Computed values

Crystal; Symmetry; System; Method; Remark; Result; experiment
MgRh2Zn3Si2; P3m1; -; r²SCAN; -; computed band gap 0.0 eV; -
Sc12Ni6Sn; Im-3; -; r²SCAN; -; net spin moment (with spin-orbit coupling) 1.47 μB per formula unit; -
Mg2CuN; Cmcm; -; r²SCAN; -; states at the Fermi level 0.19 per eV per atom; -
SrSn3S4; R-3m; -; WC; -; computed band gap 0.2 eV; -
HfZrCu2Si4; P4mm; -; r²SCAN; -; volume 15 Å³/atom; -
HfTi2MoN4; P2/m; -; SOGGA; doubtful: the cell and its end members may not have kept one structure; energy of mixing from Ti3MoN4 and Hf3MoN4 in the R-3m structure 13.21 meV/atom; -
In7GaO12; C2/c; N_O defect, 8f site at (0.1, 0.13, 0.74); HSE06; -; "transition level above valence band (+3/+2) 1.25 eV; transition level below conduction band (+3/+2) 1.41 eV; transition level above valence band (0/-1) 1.81 eV; transition level below conduction band (0/-1) 0.85 eV"; -
rhombohedral BaTiO3; -; Ta_Ti defect; HSE06; further charges may be stable; "transition level above valence band (+1/0) 3.37 eV; transition level below conduction band (+1/0) 0.83 eV"; -
WTa2S4Se2; P-6m2; -; r2SCAN+D3(BJ); -; formation energy -1.0 eV/atom; -
CuCdAlTe3; P222; no spin; r2SCAN+rVV10; -; "density 5.53 g/cm³; cohesive energy 3.21 eV/atom"; -
Fr2PoBr2Cl4; I4/mmm; -; r2SCAN+rVV10; -; "quadrupole coupling size (Br) 241 MHz; highest NQR line (Br) 121 MHz; field gradient Vzz (Cl) 14.1 ×10²¹ V/m²; field gradient's asymmetry (Cl) 0.05; quadrupole coupling size (Cl) 27.9 MHz; highest NQR line (Cl) 13.9 MHz"; -
PtSeS; C2/m; -; r2SCAN+rVV10; -; "elastic constant (C44) 52.4 GPa; elastic constant (C55) 13.0 GPa; elastic constant (C66) 8.2 GPa; elastic constant (C15) -0.8 GPa; elastic constant (C25) -4.7 GPa; elastic constant (C35) -20.2 GPa"; -
Cs2Cu2NiF6; C2/m; -; r2SCAN+U; -; "Neel temperature 8.1 K; mean field temperature 11 K; Curie Weiss temperature -14 K; magnon bandwidth 3.3 meV; fastest magnon speed 2.4 km/s; slowest magnon speed 1.1 km/s"; -
Ag2CdSiTe4; C2; -; r²SCAN; -; volume 32 Å³/atom; -
VRh4Zn2Ga; P4/mmm; -; r²SCAN; -; "interband ε2 (3 eV) 23; interband ε2 (5 eV) 7.5"; -
Mg4NbPd5; P4/mmm; -; r²SCAN; -; computed band gap 0.0 eV; -
Ti6Co5Zn; Immm; -; r²SCAN; -; volume 14 Å³/atom; -
gamma-Ni2SiO4; -; pressure: 5 GPa; r²SCAN; -; "hole mass (harmonic mean over directions) 1.353 m_e; largest spin moment on one atom 1.659 μB"; Ni2SiO4 (Pnma) at ambient pressure: ordered moment = 2.03 μB (for Ni, 2 K, neutron powder diffraction)
ScHfNi4Al2; P-6m2; -; SevenNet-l3i5 (machine-learned potential); without LO-TO splitting; highest zone-center phonon frequency 327 cm-1; -
Nb4Rh3Ir; Pmmm; -; r²SCAN; -; "elastic constant (C11) 402 GPa; elastic constant (C12) 181 GPa; elastic constant (C13) 138 GPa; elastic constant (C22) 409 GPa; elastic constant (C23) 181 GPa; elastic constant (C33) 399 GPa"; -
Ni12Ge3Sb; P4/mmm; -; r²SCAN; -; "width of hyperbolic range 0.00 eV; mean interband ε2 from 800 to 2500 nm 53"; -
enargite Cu3AsS4; -; n-type conduction; r2SCAN+SOC; The undoped crystal's own electrons and holes change the coefficient by 10 μV/K or more up to 10¹⁸ per cm³ at 300 K, up to 10¹⁹ at 600 K and up to 10²⁰ at 900 K, and the second set's often at heavier doping and lower temperature too. Those values hang on the gap, and on giving electrons and holes the same relaxation time. r2SCAN usually makes a gap too narrow. HSE06 gives these bands a gap of 0.94 eV; "Seebeck coefficient at 300 K (doping 1e+18 per cm³) -262 μV/K; Seebeck coefficient at 300 K (doping 1e+19 per cm³) -179 μV/K; Seebeck coefficient at 300 K (doping 1e+20 per cm³) -121 μV/K; Seebeck coefficient at 300 K (doping 1e+21 per cm³) -58 μV/K"; -
Ta2S; I4/mmm; -; vdW-DF3-opt2; -; "density 11.75 g/cm³; energy above competing phases 77 meV/atom; states at Fermi level 0.66 per eV per atom"; -
Y2AgSi3; P-6m2; spin-orbit: if heavy; anisotropic Eliashberg theory in r2SCAN; -; superconducting temperature by anisotropic Eliashberg theory in r2SCAN, with any correction for spin-orbit coupling 2.5 K; -
Ag6InAl; P4/mmm; -; r²SCAN; -; "interband ε2 (3 eV) 6.2; interband ε2 (5 eV) 3.8"; -
monolayer arsenene on Cu(100); -; -; r2SCAN+rVV10; -; "unrelaxed work of separation 1.29 J/m²; spacing 2.23 Å; work function of the contact 4.68 eV; change of vacuum level on adding the sheet -0.295 eV"; -
ErAl2Ge2; P-3m1; -; r²SCAN; -; "shear modulus 40.5 GPa; Young's modulus 104 GPa; Poisson ratio 0.28; density 5.99 g/cm³; hydrostatic bulk modulus 79.9 GPa; universal anisotropy index 1.1"; density = 6.032 g/cm³ (Al2CaSi2 type, X-ray density, powder XRD Rietveld)
WMoRh6; P-6m2; -; r²SCAN; -; "shear modulus 146 GPa; Young's modulus 377 GPa; Poisson ratio 0.29; density 13.3 g/cm³; hydrostatic bulk modulus 304 GPa; universal anisotropy index 0.07"; -
Ba2In2O5; P4/mmm; -; r²SCAN; -; bulk modulus 108 GPa; -
Mg2Au9Zn; P4/mmm; Hg_Au defect (site 1 of 4), 1/18 substitution; r2SCAN+SOC; doubtful; density of states within about 0.4 eV of the Fermi level 0.285 states/eV per atom; -
Si19As4; P3m1; wavelength: 850, thickness: 600, diameter: 5, bias: 1.2, gap: HSE06, bands: hse06; AMSET (on HSE06's bands); -; "mobility of electrons in the photodiode 1966.6 cm²/(V s); mobility of holes in the photodiode 790.3 cm²/(V s)"; -
Ba2RuH6; Fm-3m; holes; r2SCAN+SOC; The holes are so heavy that they may hop rather than move in bands, which the calculation assumes; "Seebeck coefficient at 600 K (doping 1e+18 per cm³) 849 μV/K; Seebeck coefficient at 600 K (doping 1e+19 per cm³) 651 μV/K; Seebeck coefficient at 600 K (doping 1e+20 per cm³) 453 μV/K; Seebeck coefficient at 600 K (doping 1e+21 per cm³) 261 μV/K"; -